Simulation summary

| Compound | Space group | System | measured | Functional | Remark | Result |
|---|---|---|---|---|---|---|
| intermetallic Ca₄TlPb₃ | Im3̄m | - | - | r2SCAN meta-GGA | - | density ρ 6.87 g/cm3; ΔE vs. competing phases 11 meV/atom; crystal binding energy relative to isolated atoms 2.97 eV per atom; N(EF) 0.54 per eV per atom |
| amorphous Hf0.6Dy0.4O1.8 on 4H-SiC | - | - | - | r²SCAN with hybrid band edges | a learned potential made the glass; 4f levels left out | valence band offset (VBO, barrier for holes) 2.373 eV |
| rubidium indium protactinium chloride (RbInPaCl₆) | P3̄1c | - | - | r²SCAN+rVV10 | - | energy separation to the next valence band of the same spin 0.00 eV; separation of the valence-band edges of the two spin channels 1.66 eV |
| a-Al₀.₃₉Zr₀.₃₉Ga₀.₁₇Ti₀.₀₅O₁.₇₂ | - | - | - | r²SCAN+rVV10 | a learned potential made the glass; this method failed its lab check; its conductivities tend to be low | Allen–Feldman thermal conductivity κAF at T = 100 K 0.484 W/mK; Allen–Feldman thermal conductivity κAF at T = 150 K 0.700 W/mK; Allen–Feldman thermal conductivity κAF at T = 200 K 0.860 W/mK; Allen–Feldman thermal conductivity κAF at T = 250 K 0.976 W/mK; Allen–Feldman thermal conductivity κAF at T = 400 K 1.17 W/mK; Allen–Feldman thermal conductivity κAF at T = 500 K 1.23 W/mK |
| Pb₀.₇₅Fe₀.₂₅S | Fm3̄m | randomly mixed alloy | - | r²SCAN+rVV10 | The cell didn't keep the structure that is given, since its atoms lie 0.40 Å (rms) from their sites and it was strained by 4%, so its values are those of a distorted form | average magnitude of the local Fe spin moment (atomic spheres) 3.32 μ_B |
| Li₂CdGeSe₂S₂ | P1 | - | - | PBEsol+U | - | electron effective mass m* 0.29 mₑ |
| intermetallic Mn₂FeSn | F4̄3m | neutral manganese antisite on the iron site (Mn(Fe)), supercell size: 32 atoms | - | DFT (PBEsol) | doubtful | mean outward relaxation of the nearest neighbours around the defect 0.022 Å; maximum change in position of a host atom 0.024 Å |
| Y2Zr2N3 | C2/m | - | - | r²SCAN with the coupling to phonons | - | Sommerfeld coefficient γ (r2SCAN, SOC-corrected where applicable) 7.37 mJ/(mol K²) |
| PrTbH₂I₄ | P6̄m2 | - | - | r²SCAN+rVV10 | 4f levels left out | convex hull distance ΔE_hull 7 meV/atom; density ρ 6.04 g/cm3; formation energy E_f calculated with spin–orbit coupling (SOC) -1.405 eV per atom |
| VIrGe | F-43m | at 600 K | - | r2SCAN meta-GGA | - | third-order force as a percentage of the second-order force for classical thermal displacements 19; Γ_4ph as a percentage of Γ_total for heat-carrying phonons 7; percentage contribution of tunneling to thermal conductivity 1 |
| zinc rhodium fluoride (ZnRhF₅) | C2/c | indium-on-zinc substitution (In(Zn)) | - | r²SCAN with HSE06 band edges | further charges may be stable | (1+/0) thermodynamic transition level above the valence band edge 2.00 eV; (1+/0) thermodynamic transition level below the conduction band edge 1.23 eV |
| cobalt manganese oxide (CoMnO₄) | P2/m | - | - | r²SCAN+U+rVV10 shifted to the HSE06 gap | - | n(589 nm, E ⊥ ab) 2.42; index of refraction for a-polarized light (589 nm) 3.10; refractive index nb at 589 nm 3.11 |
| Pd3Ag2 | P4/mmm | +2% biaxial strain in the (001) plane | - | r2SCAN meta-GGA | - | strain component in the direction normal to (001) -3.024 % |
| BeGeN₂ | Pna2₁ | chromium-on-germanium substitution (Cr(Ge)), in equilibrium with the host's decomposition products | - | r²SCAN with HSE06 band edges | - | formation energy at the VBM for charge state 0 1.13 eV; formation energy at the VBM for charge state -1 4.55 eV; formation energy at the VBM for charge state -2 8.99 eV; formation energy at the VBM for charge state -3 14.35 eV |
| SrCa15 | P4/mmm | (100) surface, ending in SrCa7 over 8 Ca and, on the other side, ending in 8 Ca over SrCa7 | - | r2SCAN meta-GGA | - | γ_avg 0.48 J/m^2; average of the principal surface stresses (mean of both faces, tension positive) 0.3 N/m |
| C8H18Br4Si2 | P-1 | - | - | r²SCAN + SOC | - | hole-band spin splitting 0.00 meV; spin-splitting parameter α of the valence band 0.00 eV Å; energy separation of the spin-split conduction bands 0.00 meV; spin-splitting coefficient α for conduction electrons 0.00 eV Å |
| SiAs₄Se₈ | F4̄3m | nitrogen-on-selenium substitution (N(Se)), Wyck. 16e, frac. coords 0.12 0.12 0.12, defect's lowest-energy growth limit | - | r²SCAN+rVV10 with HSE06 band edges | - | formation energy at the VBM for charge state +1 3.32 eV; formation energy at the VBM for charge state 0 2.63 eV; formation energy at the VBM for charge state -1 2.64 eV |
| wurtzite ZnTe | P63mc | +1.2% shear strain between [11-20] and [0001] | ZnTe (P63mc): band gap 2.3 eV (nanostructure, micro-photoluminescence of single nanowires at room temperature) | MS2 | - | calculated band gap 1.6 eV |
| AgPbH2Cl8 | P-1 | - | - | r²SCAN+rVV10 | - | volume 24 A^3/atom |
| intermetallic RuIn₃ | P4₂/mnm | - | - | r2SCAN meta-GGA | - | m* of holes parallel to the (001) plane 0.55 mₑ; effective hole mass along the crystallographic c axis 0.29 mₑ |
| intermetallic Ag₂InSn₂ | P1̄ | - | - | r2SCAN meta-GGA | - | DOS at the Fermi level 0.30 per eV per atom |
| intermetallic SrSc₄Pd₅ | P4/mmm | - | - | r2SCAN meta-GGA | - | bulk elastic modulus 96 GPa |
| 2H-WSe₂ | P6₃/mmc | ruthenium-on-tungsten substitution (Ru(W)) | - | HSE06 hybrid DFT | - | (1+/0) thermodynamic transition level above the valence band edge 0.48 eV; (1+/0) thermodynamic transition level below the conduction band edge 1.04 eV; (0/1−) thermodynamic transition level above the valence band edge 1.38 eV; (0/1−) thermodynamic transition level below the conduction band edge 0.14 eV |
| potassium lead actinium oxide (KPbAcO₃) | P2₁/m | - | - | HSE06 hybrid DFT | - | calculated band gap 3.1 eV |
| intermetallic Mo₂Cu | I4/mmm | - | - | PET-MAD-S 1.6 (machine-learned potential) | - | lowest optical phonon frequency at Γ (imaginary shown as negative) 172.2 cm-1 |
| Sr(OH)₂·H₂O | Pmc2₁ | hole carriers | - | HSE06 + SOC | - | thermopower S with 1e+18 carriers/cm³ at 600 K 779 uV/K; thermopower S with 1e+19 carriers/cm³ at 600 K 580 uV/K; thermopower S with 1e+20 carriers/cm³ at 600 K 383 uV/K; thermopower S with 1e+21 carriers/cm³ at 600 K 194 uV/K |
| intermetallic NbRh₂Cu (100) | P4/mmm | terminated by NbRh over RhCu | - | r2SCAN meta-GGA | - | work function 4.7 eV |
| lithium niobium oxide (Li₃NbO₄) | I4̄3m | magnesium-on-lithium substitution (Mg(Li)) | - | HSE06 hybrid DFT | further charges may be stable | FWHM at 300 K of the luminescence from hole capture by a centre of charge 0 0.73 eV |
| sodium calcium osmium oxide (NaCa₃OsO₆) | R3̄c | - | - | r²SCAN shifted to the HSE06 gap | - | calculated excess of the optical onset over the energy gap 0.02 eV; lowest photon energy with direct absorption coefficient α_dir ≥ 10 μm⁻¹ 2.91 eV; 589 nm absorption coefficient due to k-conserving transitions 0.00 per μm; limiting efficiency of a 0.5-micrometre-thick solar cell based on the direct absorption spectrum 6.8 % |
| ZrGe | Pnma | - | - | r²SCAN+rVV10 | - | net magnetic moment μ 0.0 μB/atom |
| Ca₂MnV₂O₈·2H₂O | P1̄ | - | - | r²SCAN+U | - | EFG Vzz (Ca) 2.05 ×10²¹ V/m²; asymmetry parameter of the electric field gradient at Ca 0.88; magnitude of CQ(Ca) 2.02 MHz; highest Ca NQR frequency 0.397 MHz; EFG Vzz (Mn) -3.26 ×10²¹ V/m²; asymmetry parameter of the electric field gradient at Mn 0.47 |
| CsH₃P₂O₆ | P1̄ | - | - | r2SCAN meta-GGA | - | G-modulus 9.3 GPa; modulus of elasticity 24.3 GPa; Poisson's coefficient ν 0.30; density ρ 2.84 g/cm3; bulk modulus 19.6 GPa; universal elastic anisotropy index 1.5 |